formula & symmetry & case & method & remark & result & experiment \\
\hline
In5SnSb3Te & P1 & - & Boltzmann equation in r2SCAN & without scattering by electrons & ratio of the best direction's lattice thermal conductivity to the worst's at 300 K by the Boltzmann equation in r2SCAN 1.02; lattice thermal conductivity in its worst direction at 300 K by the Boltzmann equation in r2SCAN 5.83 W/(m K); mean lattice thermal conductivity at 300 K by the Boltzmann equation in r2SCAN 5.91 W/(m K) & - \\
SrCu9Si4 & I4/mcm & - & r²SCAN & - & plasma frequency 3.25 eV; rms Fermi velocity 6.07 ×10⁵ m/s; resistivity times mean free path 29.5 ×10⁻¹⁶ Ω m²; lowest plasma frequency 2.48 eV; highest plasma frequency 3.58 eV; resistivity times mean free path along best axis 24.3 ×10⁻¹⁶ Ω m² & - \\
LiAc2TcO6 & P21/c & - & r²SCAN & - & largest spin moment within a sphere 1.06 μB; best other order less best altermagnet -26 meV per magnetic atom & - \\
skutterudite IrAs$_{3}$ & - & - & GGA-PBEsol & - & isotropic shear modulus 90.2 GPa; isotropic Young's modulus 224 GPa; isotropic Poisson's ratio 0.242; elastic constant C11 276 GPa; elastic constant C12 78.4 GPa; elastic constant C13 78.4 GPa & - \\
NaGe$_{3}$P$_{3}$ & #26 & temp. 600 K & r²SCAN & - & median speed (heat carriers along the worst direction) 1.2 km/s; median lifetime (heat carriers along the worst direction) 7.0 ps & - \\
Rb2WOCl5 & I4mm & - & HSE & - & volume 28 Å³ per atom & - \\
Sr$_{2}$CrNbO$_{6}$ & #12 & uniaxial [010] strain of +3% & HSE & not the ground state & largest spin moment on one atom 2.553 μB; energy relative to the unstrained cell 8.879 meV/atom; uniaxial stress, positive in tension 7.771 GPa & - \\
AgAuSn$_{4}$ & #10 & - & r²SCAN & - & states at the Fermi level 0.43 per eV per atom & - \\
ordered ScSI$_{0.5}$Br$_{0.5}$ & #25 & - & r2SCAN+rVV10 & - & energy above hull 3 meV/atom; cohesive energy 4.91 eV/atom; density 3.65 g/cm³; formation energy with spin-orbit coupling -1.985 eV/atom & - \\
Sn$_{2}$Bi & #69 & - & r2SCAN+rVV10 & - & formation energy 0.1 eV per atom & - \\
CsRbNiH$_{4}$ & #119 & - & r²SCAN & - & volume 22 Å³ per atom & - \\
Pd2Ag & I4/mmm & - & r²SCAN & - & elastic constant (C11) 252 GPa; elastic constant (C12) 81.2 GPa; elastic constant (C13) 131 GPa; elastic constant (C33) 194 GPa; elastic constant (C44) 69.4 GPa; elastic constant (C66) 26.7 GPa & - \\
Ga$_{2}$GeTe & #122 & - & r2SCAN with spin–orbit coupling & - & valence split off energy 0.52 eV; valence spin splitting 0.00 meV; valence spin splitting coefficient α 0.08 eV Å; conduction spin splitting 0.00 meV; conduction spin splitting coefficient α 0.09 eV Å & - \\
LaLu$_{7}$Ta$_{8}$O$_{32}$ & #5 & - & r2SCANh & - & formation energy -3.5 eV per atom & - \\
BaZn$_{3}$V$_{2}$O$_{8}$(OH)$_{2}$ & #166 & zinc-site vacancy (v$_{Zn}$) & r2SCAN with HSE06 band edges & By its imaginary polar vibration the perfect crystal would distort at 0 K, and these numbers are for the undistorted form & unpaired electrons (charge +2) 0.00; unpaired electrons (charge +1) 1; unpaired electrons (charge 0) 0.00; unpaired electrons (charge -2) 0.00 & - \\
Al$_{2}$Se$_{5}$ & #12 & - & HSE & - & calculated least direct gap 2.28 eV; calculated band gap with spin-orbit coupling 1.97 eV & - \\
MgPt & #123 & - & r²SCAN & metallic, and in good metals electrons carry most of the heat & bulk over shear modulus 2.07; longitudinal sound speed 4.39 km/s; transverse sound speed 2.38 km/s; mean sound speed 2.66 km/s; Debye temperature 317 K; minimum lattice thermal conductivity 0.82 W/(m K) & - \\
ordered Rb$_{2}$Sn$_{0.5}$Si$_{0.5}$Se$_{3}$ & #1 & - & r2SCAN+rVV10 & - & field gradient Vzz (Sn) -12.1 ×10²¹ V/m²; field gradient's asymmetry (Sn) 0.84; field gradient Vzz (Si) -3.16 ×10²¹ V/m²; field gradient's asymmetry (Si) 0.79 & - \\
alpha-MoTe$_{2}$ & - & - & r²SCAN & - & electronic permittivity by r2SCAN 15.45 & electronic permittivity = 8.4 (2H, along c, from reflectance at 1.6 um, at liquid-nitrogen temperature) \\
NpOCl2 & Immm & - & r2SCAN+rVV10 & - & hole mass (along b) 11 m_e; hole mass (along c) 12 m_e; hole mass (along a) 49 m_e & - \\
KHgCl$_{3}$ & #62 & - & r2SCAN+rVV10 & - & net magnetic moment 0.0 μB per atom & - \\
Ge$_{11}$S$_{2}$ & #63 & - & HSE & - & net magnetic moment 0.0 μB per atom & - \\
O3-LiFeO$_{2}$ & - & - & r2SCAN+U & - & Neel temperature 64 K; mean field temperature 120 K; Curie Weiss temperature 98 K; magnon bandwidth 21 meV; fastest magnon speed 0.85 km/s; slowest magnon speed 0.63 km/s & LiFeO2 (I41/amd): Néel temperature = 295 K (from the magnetic susceptibility) \\
BaUO4 & Pbcm & (102) surface, ending in O over O and 2 O & r²SCAN & - & outer atoms move out from slab middle (O) -0.14 Å & - \\